DFT results

LaYCo in Immm by PET-OMat-S (machine-learned potential) => average volume per atom 26.2 Å3/atom
KBiSe₂ in R3m, rhombohedral, external pressure of 1.5 GPa by MACE-MPA-0+D3(BJ) (machine-learned potential) => average volume per atom 29.0 Å3/atom; vs experimental value: KBiSe2 (R-3m) at ambient pressure: volume 30.22 Å³/atom (298 K, diffraction)
HfNi₁₂Al₃ in P4/mmm, tetragonal by r2SCAN meta-GGA => average volume per atom 11.4 Å3/atom
RbAgBiBr6 in C2 by r2SCAN+rVV10 => average volume per atom 36.4 Å3/atom
Ba₆Rh₂PdAg in R3, rhombohedral by r2SCAN meta-GGA => average volume per atom 39.5 Å3/atom
Y2MgFe in P4/mmm by r2SCAN meta-GGA => average volume per atom 24.6 Å3/atom
Fe₆CoPt₂Ni in P4mm, tetragonal, external pressure of 2.5 GPa by SevenNet-l3i5 (machine-learned potential) => average volume per atom 12.2 Å3/atom
Ba₂Sr₂Cu in P4/mmm, tetragonal by r2SCAN meta-GGA => average volume per atom 50.4 Å3/atom
Er₃InO in Pm3̄m, cubic by DFT (PBEsol) => average volume per atom 21.2 Å3/atom
Cs2SrU2O7 in I4/mmm by r2SCAN+U => average volume per atom 18.9 Å3/atom
V₂F₇ in C2/c, monoclinic by r2SCAN+U => average volume per atom 14.3 Å3/atom
Ba₆Pt₂Au in P3̄1m, trigonal by PET-MAD-S 1.6 (machine-learned potential) => average volume per atom 45.7 Å3/atom
SrBi₂O₄ in I4/mmm, tetragonal by r2SCAN+rVV10 => average volume per atom 17.4 Å3/atom
ordered Hg₀.₅Zn₀.₅Se₀.₅Te₀.₅ in Pmm2, orthorhombic by DFT-LDA => average volume per atom 27.6 Å3/atom
SnAsTe₃ in P2₁/m, monoclinic by PET-MAD-S 1.6 (machine-learned potential) => average volume per atom 32.0 Å3/atom
half-Heusler TiPtSb by r2SCAN+rVV10 => average volume per atom 20.0 Å3/atom